Simulation summary

r²SCAN run on orthorhombic FeReAu2Ga4 [#25], 1 + 1 superlattice (remark: doubtful) finished: cell volume per atom = 15.8 Å³ per atom
r2SCAN+rVV10 run on monoclinic potassium pentaselenide (K2Se5) [#12] finished: cell volume per atom = 28.1 Å³ per atom
MACE-MPA-0 (machine-learned potential) run on monoclinic Rb2YScS4 [#10] finished: cell volume per atom = 26.3 Å³ per atom
PBEsol+D3(BJ) run on pyrite-type magnesium peroxide, -0.5% biaxial strain in the (001) plane finished: cell volume per atom = 9.2 Å³ per atom
r2SCAN+U run on rutile FeF2 [P42/mnm] finished: cell volume per atom = 12.3 Å³ per atom [lab value: volume = 12.17 Å³/atom (diffraction)]
rev-vdW-DF2 run on trigonal lithium oxide (Li2O) [#164] finished: cell volume per atom = 10.7 Å³ per atom [lab value: Li2O (Fm-3m): volume = 8.26 Å³/atom (diffraction)]
GGA-PBEsol run on tetragonal Al5NP4 [#82] finished: cell volume per atom = 17.9 Å³ per atom
r²SCAN run on tetragonal W8Pt [#139] finished: cell volume per atom = 16.0 Å³ per atom
r2SCAN+rVV10 run on orthorhombic C6H7BrN2O2 [#43] finished: cell volume per atom = 10.5 Å³ per atom [lab value: volume = 11.06 Å³/atom (293 K, diffraction)]
r2SCAN+rVV10 run on C16H14OS [Pc] finished: cell volume per atom = 9.5 Å³ per atom
r²SCAN run on monoclinic Gd4Ga2O9 [#14] finished: cell volume per atom = 14.5 Å³ per atom
r²SCAN run on trigonal CaBeO2 [#152] finished: cell volume per atom = 10.5 Å³ per atom